Computed values

[optB88-vdW] CaP2Zn2 [P-3m1, #164]: V/N = 19.2 A^3/atom [experiment: volume 19.31 Å³/atom (diffraction)]
[r2SCAN+rVV10] O7Tl2V2 [Fd-3m, #227]: V/N = 11.7 A^3/atom
[r2SCAN+U] O4TiV [P2/c, #13]: V/N = 10.0 A^3/atom
[r²SCAN] ordered Mg0.5Zn1.5OS [C2, #5]: V/N = 15.5 A^3/atom